Computed values

compound & symmetry & system & method & remark & result & experiment \\
\hline
BaIr12B6 & R-3m, #166 & - & DFT (r2SCAN) & - & PDOS(EF) of barium 5d orbitals per eV per atom of Ba 0.21; PDOS(EF) of iridium 5d orbitals per eV per atom of Ir 0.95; PDOS(EF) of boron 2p orbitals per eV per atom of B 0.11 & - \\
Nb2IrSi2 & C2/m, #12 & - & DFT (r2SCAN) & - & stiffness coefficient c46 -0.7 GPa & - \\
La2ZnN2 & I4/mmm, #139 & - & DFT (r2SCAN) & - & number of 2p electrons per nitrogen atom in filled states 4.0; band center ε_2p − EF of occupied N states -3.14 eV & - \\
Li2AlB5O10 & P21/c, #14 & - & DFT (r2SCAN) & - & average atomic basin volume of lithium from Bader analysis 3.3 Å³; average atomic basin volume of aluminum from Bader analysis 3.6 Å³; average atomic basin volume of boron from Bader analysis 1.5 Å³; average atomic basin volume of oxygen from Bader analysis 16.8 Å³ & - \\
K3As2Br9 & P-3m1, #164 & - & r²SCAN+rVV10 & - & mean atomic volume 31.5 Å³/atom & - \\
NbW2MoS8 & P3m1, #156 & uniaxially strained by +2.4% along [1-100] & GFN1-xTB (tight binding) & doubtful: it relaxed to a cell whose proportions differ from the given one's by over 8% & density of states within about 0.4 eV of the Fermi energy 0.264 states/eV per atom; ΔE vs. the undeformed cell 4.576 meV atom⁻¹; uniaxial stress (+ tensile, − compressive) 3.475 GPa & - \\
Zr6RhIn & R-3, #148 & - & DFT (r2SCAN) & - & PDOS(EF) of zirconium 4d orbitals per eV per atom of Zr 1.12; PDOS(EF) of rhodium 4d orbitals per eV per atom of Rh 0.38; PDOS(EF) of indium 5s orbitals per eV per atom of In 0.036; PDOS(EF) of indium 5p orbitals per eV per atom of In 0.32 & - \\
KAuS5 (0 1 0) & Ibam, #72 & terminated by S over 2 S and AuS2, from the bulk band edges & DFT (r2SCAN) & - & E_vac − E_CBM 4.14 eV & - \\
ottemannite tin sesquisulfide & - & - & r²SCAN+rVV10 shifted to the HSE06 gap & - & index of refraction along a at a wavelength of 589 nm 3.23; nb(589 nm) 3.29; refractive index n in the crystallographic c direction at λ = 589 nm 3.52 & - \\
Sr3CaLi2 & P4/mmm, #123 & - & SevenNet-0 (machine-learned potential) & - & min. optical phonon freq. at Γ (imag. as negative) 39.82 1/cm & - \\
Nb4GaAl & P4/mcc & - & DFT (r2SCAN) & - & N(EF) 0.59 per eV per atom & - \\
cobalt monoboride & Pnma, #62 & - & DFT (r2SCAN) & - & localized surface plasmon resonance quality factor −ε1/ε2 at 633 nm 0.08; percentage of solar radiation absorbed by an opaque slab 41 %; luminous transmittance T_lum for a 10 nm thin film 20 %; width of the hyperbolic region 0.00 eV; mean imaginary part of the interband dielectric function from 800 to 2500 nm 42 & - \\
RbAgHgSe2 & I-4m2 & - & DFT-PBEsol & doubtful: the gap is so narrow that the bands may be crossed or inverted & computed energy gap 0.03 eV & - \\
Pd2PtAu & P4/mmm & - & DFT (r2SCAN) & - & unsigned on-site spin magnetic moment (Pd, w/ SOC) 0.07 Bohr magnetons; unsigned on-site spin magnetic moment (Pt, w/ SOC) 0.09 Bohr magnetons; total spin magnetic moment with spin-orbit coupling 0.24 μB per formula unit & - \\
LaMnSi & P4/nmm & - & DFT (r2SCAN) & - & maximum magnetic moment on an individual atom 3.65 Bohr magnetons; lowest energy among non-FM spin configurations, referenced to FM -146 meV per magnetic atom & ordered moment = 3.27 μB (powder, for Mn, 1.4 K, neutron diffraction) \\
orthorhombic Ba2In2O5 (100)/cubic InAs (100) & - & - & r²SCAN+rVV10 & - & shortest interatomic distance across the interface 2.03 Å & - \\